Calculated properties

DFT-HSE06 gives cubic CeNiF6 (Fm-3m, no. 225) a largest sphere-integrated Ni moment magnitude of 1.76 μB.

DFT-HSE06 predicts that rhombohedral Sr6Os2ON6 (R-3, no. 148) has a largest sphere-integrated Os moment magnitude of 0.55 μB and a largest sphere-integrated N moment magnitude of 0.15 μB.

DFT-HSE06 gives triclinic MnNbF6 (P-1, no. 2) a largest sphere-integrated Mn moment magnitude of 4.27 μB and a largest sphere-integrated Nb moment magnitude of 0.49 μB.

DFT-HSE06 gives LiNiPaO4 (Imma) a largest sphere-integrated Ni moment magnitude of 1.69 μB.

DFT-HSE06 gives monoclinic MnCrO4 (P2/c, no. 13) a largest sphere-integrated Mn moment magnitude of 2.67 μB and a largest sphere-integrated Cr moment magnitude of 1.74 μB.

DFT-HSE06 predicts that tetragonal BaMnCl4 (I41/amd, no. 141) has a largest sphere-integrated Mn moment magnitude of 4.34 μB.

DFT-HSE06 gives trigonal SrCoRuO6 (P312, no. 149) a largest sphere-integrated Ru moment magnitude of 0.60 μB.

DFT-HSE06 gives monoclinic NiSbBO5 (C2/c, no. 15) a largest sphere-integrated Ni moment magnitude of 1.70 μB.

DFT-HSE06 gives MgV2O4 (C2/c) a largest sphere-integrated V moment magnitude of 1.53 μB. As measured, MgV2O4 (tetragonally distorted spinel, I-4m2) has an ordered moment of 0.47 μB (for V, neutron diffraction).

DFT-HSE06 predicts that monoclinic NiVO4 (C2/m, no. 12) has a largest sphere-integrated Ni moment magnitude of 0.92 μB.

DFT-HSE06 gives Pb2MnWO6 (Pnma) a largest sphere-integrated Mn moment magnitude of 4.21 μB.

DFT-HSE06 predicts that triclinic InCr(BF4)F2 (P1, no. 1) has a largest sphere-integrated Cr moment magnitude of 3.03 μB.

DFT-HSE06 predicts that MnCr2Ti3(PO4)6 (P1) has a largest sphere-integrated Mn moment magnitude of 4.14 μB and a largest sphere-integrated Cr moment magnitude of 3.28 μB.

DFT-HSE06 predicts that Na4Ni5O10 (P-1) has a largest sphere-integrated Ni moment magnitude of 1.69 μB and a largest sphere-integrated O moment magnitude of 0.13 μB.

DFT-HSE06 predicts that monoclinic Cs2NaVF6 (C2/m, no. 12) has a largest sphere-integrated V moment magnitude of 1.56 μB.

DFT-HSE06 gives monoclinic Ca2ZrVO6 (C2/m, no. 12) a largest sphere-integrated V moment magnitude of 0.78 μB.

DFT-HSE06 predicts that rhombohedral K7N12Cl (R-3, no. 148) has a largest sphere-integrated N moment magnitude of 0.16 μB.

DFT-HSE06 gives orthorhombic YCo2CmO6 (Pmc21, no. 26) a largest absolute value of the integrated magnetization in a Cm atomic sphere of 6.38 μB.

DFT-HSE06 predicts that TiVO4 (Pmn21) has a largest sphere-integrated V moment magnitude of 0.75 μB.

DFT-HSE06 gives monoclinic CsTlCuCl6 (C2, no. 5) a largest sphere-integrated Cu moment magnitude of 0.66 μB.

DFT-HSE06 predicts that triclinic RbMnCr2O8 (P-1, no. 2) has a largest sphere-integrated Mn moment magnitude of 3.27 μB.

DFT-HSE06 predicts that orthorhombic TlCdCrF6 (Imma, no. 74) has a largest sphere-integrated Cr moment magnitude of 2.41 μB.

DFT-HSE06 gives tetragonal CoTaWO6 (P42nm, no. 102) a largest sphere-integrated Co moment magnitude of 2.60 μB and a largest sphere-integrated W moment magnitude of 0.42 μB.

DFT-HSE06 predicts that perovskite-type CdVO3 has a largest sphere-integrated V moment magnitude of 0.78 μB.

DFT-HSE06 predicts that monoclinic Cs2NiPd3F12 (C2/m, no. 12) has a largest sphere-integrated Ni moment magnitude of 1.74 μB and a largest sphere-integrated Pd moment magnitude of 1.42 μB.

DFT-HSE06 predicts that rhombohedral Cs2MnW3O12 (R-3m, no. 166) has a largest sphere-integrated Mn moment magnitude of 2.55 μB.

DFT-HSE06 predicts that SrCuW2O8 (P-1) has a largest sphere-integrated Cu moment magnitude of 0.75 μB.

DFT-HSE06 gives triclinic Co2(SO4)3 (P-1, no. 2) a largest sphere-integrated Co moment magnitude of 3.14 μB and a largest sphere-integrated O moment magnitude of 0.11 μB.

DFT-HSE06 predicts that monoclinic Cs2Mg3VF12 (C2/m, no. 12) has a largest sphere-integrated V moment magnitude of 0.78 μB.

DFT-HSE06 gives monoclinic LiSr2PtO6 (P21/c, no. 14) a largest sphere-integrated Pt moment magnitude of 0.91 μB and a largest sphere-integrated O moment magnitude of 0.25 μB.

DFT-HSE06 predicts that tetragonal Hg2IrF6 (P42/mnm, no. 136) has a largest sphere-integrated Ir moment magnitude of 0.53 μB.

DFT-HSE06 gives Ag2FeBr4 (I-42m) a largest sphere-integrated Fe moment magnitude of 3.56 μB.